Calculations on the (001) surface of delta′-Ti₂N (8.8-Å-thick slab) with DFT-PBEsol yield a density of states N(E) averaged over approximately E_F ± 0.2 eV of 0.566 states/eV per atom.
With DFT-r2SCAN, we obtain for antifluorite K2ReCl6 in Fm-3m a ρ of 3.30 g/cc, an energy relative to competing phases of -120 meV atom⁻¹ and an E_coh of 3.47 eV/atom. When K2ReCl6 (Fm-3m) is measured, the density is 3.34 g/cm³.
Calculations on Na in Im-3m with LAK yield a density of states N(E) averaged over approximately E_F ± 0.4 eV of 0.436 states/eV per atom.
Calculations on zincblende GaSb in F-43m with AM05 (remark: doubtful: the gap is so narrow that the bands may be crossed or inverted) yield a calculated minimum direct band gap of 0.038 eV. In experiments on it, the band gap is 0.81 eV (zincblende, 4 K).
With DFT-PBEsol, we obtain for AlB₂N₂P in I-4m2 a formation energy of -0.7 eV/atom.
With DFT-HSE06, we obtain for SnF₄ in Fdd2 a calculated minimum vertical gap between the valence and conduction bands of 5.46 eV.
With DFT-r2SCAN, we obtain for LuCoO₃ perovskite a shear modulus of elasticity of 114 GPa and a tensile modulus of 294 GPa.
With optB86b-vdW, we obtain for LuOCl in Pmmn a ρ of 6.02 g/cc and an energy relative to competing phases of 66 meV atom⁻¹.
With DFT-PBE, we obtain for Mn₂FeSn in P2₁/m a ρ of 8.25 g/cc, an energy relative to competing phases of 114 meV atom⁻¹, an E_coh of 3.86 eV/atom and a D(E_F) of 0.68 per eV per atom.
Calculations on YAuO₂ in R-3m with r2SCAN+rVV10 yield a ρ of 8.09 g/cc, an energy relative to competing phases of 90 meV atom⁻¹ and an E_coh of 5.92 eV/atom.
Calculations on α-Zr in P6₃/mmc with PET-OMat-S (machine-learned potential) yield a volume per atom of 23 Å^3/atom. As measured, it has a volume of 23.28 Å³/atom (diffraction).
With DFT-PBEsol, we obtain for La4PSe3 in Pm-3m a bulk modulus B_0 of 80 GPa.
Calculations on CaTiFe3P3 in P4/nmm with r2SCAN+rVV10 yield a volume per atom of 15 Å^3/atom.
Calculations on V₂H in P4/nmm with DFT-PBE yield a shear modulus of elasticity of 51 GPa and a tensile modulus of 140 GPa.
Calculations on LaAuSn in P6₃mc with DFT-r2SCAN yield a volume per atom of 26 Å^3/atom.
Calculations on Tc₄O₁₁F₆ in P-1 with r2SCAN+rVV10 with independent particles and HSE06's gap, at 589 nm yield a birefringence Δn at 589 nm for a photon energy below the direct gap of 0.294 and a refractive index n at 589 nm (below the direct band gap) of 2.28.
Calculations on PBrCl₂ in Pnma with r2SCAN+D4 yield a ρ of 2.54 g/cc and an energy relative to competing phases of 2 meV atom⁻¹.
With DFT-r2SCAN, we obtain for CsAu in P4₂/nmc a magnetic moment of 0.0 Bohr magnetons per atom.
With r2SCAN+rVV10, we obtain for CuZrGeTe₃ in R3m a ρ of 6.47 g/cc, an E_coh of 4.00 eV/atom and a D(E_F) of 0.311 per eV per atom.
Calculations on AlPO4 in P-421c with DFT-r2SCAN yield a magnetic moment of 0.0 Bohr magnetons per atom.
Calculations on Rb4(TeO3)Te in P3m1 with DFT-r2SCAN yield a magnetic moment of 0.0 Bohr magnetons per atom.
Calculations on CoCrO(AsO₄) in C2/c with PBE+U yield a ρ of 4.58 g/cc.
With a fit to the RPA's screening (on r2SCAN's bands), we obtain for BaMgSi in Pnma a range-separation parameter μ of 1.15 Å⁻¹.
With DD-r2SCANH with spin-orbit coupling, we obtain for SrBeSiO4 in P63 a bandgap difference (lowest direct − fundamental, DD-r2SCANH) of 0.00 eV.